formula & symmetry & system & method & remark & result & experimental value \\
\hline
Mo3Si5C8 & R3m & P substituting for Si (site 4 of 5), 5% P & PBEsol & - & electronic density of states near the Fermi level (within about 0.4 eV) 0.387 states/eV per atom & - \\
Al$_6$BSb$_7$ & #160 & - & mBEEF & - & electronic density of states near the Fermi level (within about 0.4 eV) 0.057 states/eV per atom & - \\
Ta4Cr3WN4 & I4mm & - & r2SCAN & - & electronic density of states near the Fermi level (within about 0.4 eV) 0.328 states/eV per atom; Voigt–Reuss–Hill shear modulus 192.1 GPa; Hill-averaged Young's modulus 481.2 GPa; energy relative to the composition-weighted average of TaCrN and TaWN in their P4/nmm forms 6.201 meV/atom; isotropic Poisson ratio (VRH) 0.252; longitudinal sound velocity v$_l$ (polycrystalline) 6.527 km s⁻¹ & - \\
Ti5VN3 & Cmmm & - & SOGGA11 & - & electronic density of states near the Fermi level (within about 0.4 eV) 0.582 states/eV per atom & - \\
FeCoMn & #62 & - & PBEsol & - & electronic density of states near the Fermi level (within about 0.4 eV) 1.220 states/eV per atom; Voigt–Reuss–Hill shear modulus 188.8 GPa; Hill-averaged Young's modulus 472.1 GPa; isotropic Poisson ratio (VRH) 0.250; longitudinal sound velocity v$_l$ (polycrystalline) 7.747 km s⁻¹; v$_t$ (polycrystal) 4.471 km s⁻¹ & - \\
Ca2CuNiSi4 & Imm2 & - & LDA & - & electronic density of states near the Fermi level (within about 0.4 eV) 0.286 states/eV per atom & - \\
MgHfPt$_{14}$ & #123 & - & HSE06 & - & electronic density of states near the Fermi level (within about 0.4 eV) 0.765 states/eV per atom & - \\
Ru$_6$Ta$_5$MoNi$_4$ & #42 & - & r2SCAN+rVV10 & - & electronic density of states near the Fermi level (within about 0.4 eV) 0.969 states/eV per atom & - \\
Cr$_4$AgCdSe$_8$ & #216 & - & HSE06 & - & electronic density of states near the Fermi level (within about 0.4 eV) 0.233 states/eV per atom; spin polarization near E$_F$ 39.83 %; maximum local spin moment 3.166 μB & - \\
Cu$_4$CdSnS$_6$ & #10 & - & optB86b-vdW & - & electronic density of states near the Fermi level (within about 0.4 eV) 0.437 states/eV per atom & - \\
TiCrAs & P-62m & neutral Cr-on-As antisite (next to 3 Cr and 6 Ti), 27-atom cell & r2SCAN & - & electronic density of states near the Fermi level (within about 0.4 eV) 0.549 states/eV per atom & - \\
HfVB$_4$ & #51 & (2+2) SL & r2SCAN & - & electronic density of states near the Fermi level (within about 0.4 eV) 0.353 states/eV per atom & - \\
tetragonal Mo5Si3 & I4/mcm & +1.5% uniaxial strain along [110], other dimensions held & PBEsol & - & electronic density of states near the Fermi level (within about 0.4 eV) 0.662 states/eV per atom; E(ε) − E(0) 4.250 meV/atom; uniaxial stress (+ tensile, − compressive) 6.568 GPa & - \\
Mg$_2$YAg & #216 & - & r2SCAN & - & electronic density of states near the Fermi level (within about 0.4 eV) 0.560 states/eV per atom & - \\
ordered W$_{0.375}$Mo$_{0.625}$ & #25 & $\mathrm{Nb_{Mo}}$ center (site 3 of 5), 1 in every 20 substituted & HSE06 & - & electronic density of states near the Fermi level (within about 0.4 eV) 0.382 states/eV per atom & - \\
Ag$_3$BiO$_4$ & #1 & - & HISS+SOC & - & electronic density of states near the Fermi level (within about 0.4 eV) 0.273 states/eV per atom & - \\
IrTl2BiO8 & Cmmm & - & TM & - & electronic density of states near the Fermi level (within about 0.4 eV) 0.240 states/eV per atom; spin polarization near E$_F$ 29.99 %; maximum local spin moment 0.901 μB & - \\
Cr2NiB2 & Immm & - & PBEsol & - & electronic density of states near the Fermi level (within about 0.4 eV) 0.635 states/eV per atom & - \\
cubic Laves phase NbCr$_2$ & - & - & LDA & - & electronic density of states near the Fermi level (within about 0.4 eV) 1.128 states/eV per atom & - \\
MoNi$_5$ & #216 & - & optB88-vdW & - & electronic density of states near the Fermi level (within about 0.4 eV) 0.985 states/eV per atom & - \\
Cu$_4$AgPd$_2$In$_3$Sn$_2$ & #8 & - & r2SCAN & - & electronic density of states near the Fermi level (within about 0.4 eV) 0.355 states/eV per atom & - \\
Ca$_6$LaTe$_8$ & #139 & neutral $\mathrm{H_{i}}$ center, periodic cell with 30 atoms & r2SCAN & - & electronic density of states near the Fermi level (within about 0.4 eV) 0.314 states/eV per atom & - \\
Hf$_2$NbSb & #123 & $\mathrm{Ti_{Nb}}$ center, 1 in every 8 substituted & OFR2 & - & electronic density of states near the Fermi level (within about 0.4 eV) 0.699 states/eV per atom & - \\
TaVGe & #62 & - & r2SCAN+D3(BJ)-ATM & - & electronic density of states near the Fermi level (within about 0.4 eV) 0.416 states/eV per atom & - \\
Sc$_3$CoAl$_3$SiGe & #174 & - & PBEsol & - & electronic density of states near the Fermi level (within about 0.4 eV) 0.358 states/eV per atom; Voigt–Reuss–Hill shear modulus 87.03 GPa; Hill-averaged Young's modulus 207.5 GPa; maximum zone-centre phonon frequency ω$_{max}$ of the modelled cell 387.9 1/cm; energy relative to the composition-weighted average of Sc$_3$CoAl$_3$Ge$_2$ and Sc$_3$CoAl$_3$Si$_2$ in their P$\bar{6}$2m forms -0.010 meV/atom; isotropic Poisson ratio (VRH) 0.192 & - \\
ScCo$_2$Sn & #123 & - & AM05 & - & electronic density of states near the Fermi level (within about 0.4 eV) 0.645 states/eV per atom; spin polarization near E$_F$ 4.02 %; maximum local spin moment 0.538 μB & ScCo2Sn (Fm-3m): ordered moment = 0.55 μB (for Co, magnetization at 5 K) \\
Mg$_2$Sc$_2$Co & #139 & - & PBEsol & - & electronic density of states near the Fermi level (within about 0.4 eV) 0.633 states/eV per atom; spin polarization near E$_F$ 0.57 %; maximum local spin moment 0.691 μB & - \\
MnCoNi$_2$Te$_8$ & #12 & - & LDA & not the ground state & electronic density of states near the Fermi level (within about 0.4 eV) 0.626 states/eV per atom; spin polarization near E$_F$ -13.83 %; maximum local spin moment 2.648 μB & - \\
Ti$_3$Ir$_2$CoIn$_2$Al & #38 & - & PBEsol & - & electronic density of states near the Fermi level (within about 0.4 eV) 0.631 states/eV per atom; spin polarization near E$_F$ 2.60 %; maximum local spin moment 0.342 μB & - \\
Zr$_{10}$Ga$_6$C & #162 & - & HSE06 & - & electronic density of states near the Fermi level (within about 0.4 eV) 0.578 states/eV per atom & - \\
TlInSn$_2$Bi$_2$ & #6 & (1+1) SL & WC & doubtful & electronic density of states near the Fermi level (within about 0.4 eV) 0.477 states/eV per atom & - \\
CaCu$_4$In & #216 & $\mathrm{Ti_{Ca}}$ center, 1 in every 4 substituted & PBEsol & - & electronic density of states near the Fermi level (within about 0.4 eV) 0.401 states/eV per atom & - \\